Simulation summary

With PBEsol+DMFT, we obtain for BiTi (P6_3/mmc, No. 194) (started as P63/mmc) a maximum PM-phase persistent d-shell moment of 0.336 Bohr magnetons, a largest instantaneous d-electron local moment of 1.720 Bohr magnetons and a QP mass enhancement of 1.386. Calculations on the Si_Al defect in AlZnCu2Se4 (I-42m, No. 121) (1 in 4) with HSE06 hybrid DFT yield a D(E) averaged from about 0.4 eV below to about 0.4 eV above E_F of 0.381 states/eV per atom. Calculations on Al2SrTe4 (P4/nbm, No. 125) (at 300 K) with r²SCAN+rVV10 yield an upper cut-off frequency enclosing 50% of the integrated spectral thermal conductivity κ(ω) of 37 1/cm and an upper cut-off frequency enclosing 90% of the integrated spectral thermal conductivity κ(ω) of 301 1/cm. With r2SCAN meta-GGA, we obtain for cubic perovskite PdEuH3 a real part of the dielectric function at 633 nm of -1.3 and an ε_2 at 633 nm of 3.8. Calculations on Mg2YLa2 (Cmmm, No. 65) with r2SCAN meta-GGA yield a volume of 31 Å^3/atom. Calculations on CuPdSr2 (R3m, No. 160) with MACE-MPA-0 (machine-learned potential) yield a second-order elastic constant C44 of 6.68 GPa, a ν_H of 0.289, a polycrystalline longitudinal sound velocity of 2.782 km s⁻¹, a v_t (polycrystal) of 1.517 km s⁻¹ and a Θ_D (elastic) of 157.1 K. With r²SCAN with HSE06 band edges, we obtain for Zr on La's site in LaPdSbO6 (P312) (remark: further charges may be stable) an emission bandwidth at room temperature for hole capture by a center of charge 0 of 0.61 eV. Calculations on InAg2La2 (Cmmm, No. 65) with r2SCAN meta-GGA yield a shear modulus of 21.6 GPa, a Young's modulus E of 57.1 GPa, a lateral contraction ratio ν of 0.32, a theoretical density of 7.56 g/cm³, an inverse volume compressibility of 49.9 GPa and a universal anisotropy index A^U of 1.2. With r2SCAN meta-GGA, we obtain for Sn2Sc6As (P-62m, No. 189) a small-sphere absorption in water over the 400–700 nm range of 17 μm²/μm³ and a small-sphere absorption in water over the 700–1350 nm range of 5.9 μm²/μm³. With r2SCAN meta-GGA, we obtain for Ra2PtScO6 (Fm-3m) an average partial charge on radium by Bader partitioning of 1.62 e, an average partial charge on platinum by Bader partitioning of 1.76 e, an average partial charge on scandium by Bader partitioning of 2.08 e and an average partial charge on oxygen by Bader partitioning of -1.18 e. Calculations on MgEuCsTe3 (Cmcm, No. 63) with r²SCAN+rVV10 yield a volume of 39 Å^3/atom. With DFT (PBEsol), we obtain for AlIn3Sb4 (Amm2, No. 38) a volume of 33 Å^3/atom. Calculations on Sn5Ir4Ba2 (Cmcm, No. 63) with r2SCAN meta-GGA yield an E_above_hull of 0.0 meV/atom, a cohesive energy E_c of 4.96 eV per atom, a theoretical density of 10.14 g/cm³ and a formation energy per atom including spin-orbit coupling of -0.499 eV per atom. With HSE06 hybrid DFT, we obtain for the Mg_V defect in maricite-type VMgAgO4 a trap level E_t − E_v (-1/-2) of 1.75 eV, a trap depth E_c − E_t (-1/-2) of 2.07 eV, a trap level E_t − E_v (-2/-3) of 2.46 eV and a trap depth E_c − E_t (-2/-3) of 1.36 eV. With HSE06 hybrid DFT, we obtain for strontiohurlbutite (SrBe2P2O8) a calculated bandgap of 7.7 eV. With r²SCAN+rVV10, we obtain for ZnSb2O3Cl2 (Pnma, No. 62) an EFG V_zz (Zn) of 4.61 ×10²¹ V/m², a η of the EFG at Zn of 0.56, an absolute value of eQV_zz/h at the zinc nucleus of 13.6 MHz and a Zn NQR frequency ν_NQR (highest line) of 3.87 MHz. With r2SCAN meta-GGA, we obtain for PuBiSrO6 (P-31c, No. 163) an E(VB) − E(VB−1) in the spin channel of the valence-band maximum of 0.00 eV. With r²SCAN+D3(BJ)-ATM, we obtain for InV4C2As (P-6m2, No. 187) a D(E) averaged from about 0.2 eV below to about 0.2 eV above E_F of 0.607 states/eV per atom. With r2SCAN meta-GGA, we obtain for the neutral V_Ga defect in AlGaP2 (R3m, No. 160) (Ga-rich) an E_f of 5.0 eV. With r²SCAN with HSE06 band edges, we obtain for the V_Be defect in wurtzite beryllium monoxide (remark: further charges may be stable) an emission bandwidth at room temperature for electron capture by a center of charge -1 of 0.91 eV. With revPBE, we obtain for ferroelectric lithium metaniobate a second-order elastic constant C33 of 195 GPa, a second-order elastic constant C44 of 34.6 GPa and a second-order elastic constant C66 of 56.7 GPa. When LiNbO3 (R3c) is measured, the C33 is 242.4 GPa (single crystal), the C44 is 60 GPa (trigonal, 298 K) and the C66 is 72.1 GPa (on a single crystal). Calculations on the La_Ca defect in insoluble anhydrite (anhydrous calcium sulfate) with r²SCAN with HSE06 band edges yield a trap level E_t − E_v (+1/-1) of 5.21 eV, a trap depth E_c − E_t (+1/-1) of 2.88 eV, a trap level E_t − E_v (-1/-3) of 6.00 eV and a trap depth E_c − E_t (-1/-3) of 2.09 eV. Calculations on Pt4AlGa3Ge4 (P-43m) with DFT (PBEsol) (remark: without LO-TO splitting) yield a top zone-centre optical mode of 275 1/cm. With r2SCAN meta-GGA, we obtain for ZnMnHg2S2Se2 (P1, No. 1) (+1.5% biaxial strain in the (001) plane) a volume of 25 Å^3/atom. Calculations on Ac2LiCsS4 (Cmcm, No. 63) with HSE06 hybrid DFT yield a calculated bandgap of 3.1 eV. With r²SCAN+U, we obtain for CuPd3O6 (P1) a 3d-projected electron count per Cu site in the occupied bands of 9.2, an occupied Cu 3d band centre relative to the VBM of -4.13 eV, a 4d-projected electron count per Pd site in the occupied bands of 8.1, an occupied Pd 4d band centre relative to the VBM of -3.52 eV, a 2p-projected electron count per O site in the occupied bands of 4.9 and an occupied O 2p band centre relative to the VBM of -4.03 eV. With r²SCAN shifted to the HSE06 gap+SOC, we obtain for BiK2Cs4P (P-6m2, No. 187) a refractive index extrapolated to infinite wavelength of 2.76, an electronic contribution to the dielectric constant of 7.64, an index of refraction n for 589 nm light of 2.00, a long-wavelength Δn of 0.071, a refractive-index anisotropy at 589 nm of 0.336 and a lowest photon energy with direct absorption coefficient α_dir ≥ 1 μm⁻¹ of 0.71 eV. Calculations on K9Sr2Si3O15N (R3, No. 146) with HSE06 hybrid DFT yield a calculated lowest direct bandgap of 2.64 eV and a calculated band gap in the presence of spin-orbit coupling of 2.64 eV. Calculations on the Cl_O defect in cassiterite (tin(IV) oxide) with r²SCAN with HSE06 band edges (remark: further charges may be stable) yield a donor ionization energy (+1/0) of 0.02 eV. In the lab, SnO2 (rutile, P42/mnm) shows a defect level below the conduction band of 0.12 eV (for Cl, donor). With WC, we obtain for cubic Laves phase Co2Zr a calculated bandgap of 0.0 eV. Calculations on Ti2Ge2N (P63/mmc) with r²SCAN, harmonic yield a softest optical mode frequency at the Γ point (r2SCAN, negative for an unstable mode) of 61 1/cm, a frequency of the top phonon branch at Γ at the r2SCAN level, ignoring LO-TO splitting of 562 1/cm, a lowest wavenumber of the cell-doubling phonons calculated with r2SCAN (negative if imaginary) of 37 1/cm, a frequency of the most unstable phonon mode from r2SCAN (negative, or 0 if all modes are stable) of 0 1/cm, a highest r2SCAN phonon frequency of 562 1/cm and an average phonon frequency ⟨ω⟩ calculated with r2SCAN of 267 1/cm. With r²SCAN with HSE06 band edges, we obtain for the V_Si defect in pyrochlore scandium pyrosilicate (remark: further charges may be stable) a number of unpaired electrons in the +1 charge state of 1, a number of unpaired electrons in the 0 charge state of 0.00, a number of unpaired electrons in the -3 charge state of 1 and a number of unpaired electrons in the -4 charge state of 0.00.